Calculated properties

r2SCAN+rVV10 run on Na₄BaSi₂Se₆ (space group C2) finished: bulk modulus = 28 GPa
r2SCAN+rVV10 run on mackinawite (FeS) (space group P4/nmm) finished: bulk modulus = 33 GPa; vs measured: FeS (P-62c): bulk modulus 82 GPa (300 K, compression data)
r2SCAN run on In₂AlP₃ (indium aluminum phosphide) (space group Imm2) finished: bulk modulus = 75 GPa
SevenNet-0 (machine-learned potential) run on Cd2HgZnS4 (space group P1) finished: bulk modulus = 54 GPa
r2SCAN+rVV10 run on Li₄Ca₃Si₂N₆ (space group C2/m) finished: bulk modulus = 109 GPa
r2SCAN run on Sc-Rh-In compound Sc₅RhIn₄ (space group P4/mmm) finished: bulk modulus = 80 GPa
r2SCAN+U run on perovskite GdCrO₃ finished: bulk modulus = 203 GPa
r2SCAN run on Ir₂S₃ (iridium sulfide) (space group R-3c) finished: bulk modulus = 181 GPa
r2SCAN run on Fe-Pd compound Fe₅Pd (space group Cmmm) finished: bulk modulus = 176 GPa
r2SCAN run on ZrCuGaGe (zirconium copper gallium germanide) (space group P4/nmm) finished: bulk modulus = 118 GPa
PBEsol run on ordered Mo₀.₅W₀.₅Al₅ (space group P312), 1:1 superlattice finished: bulk modulus = 130 GPa
r2SCAN run on rock-salt ScSb (space group Fm-3m) finished: bulk modulus = 71 GPa; vs measured: bulk modulus 58 GPa (powder, synchrotron X-ray diffraction under pressure)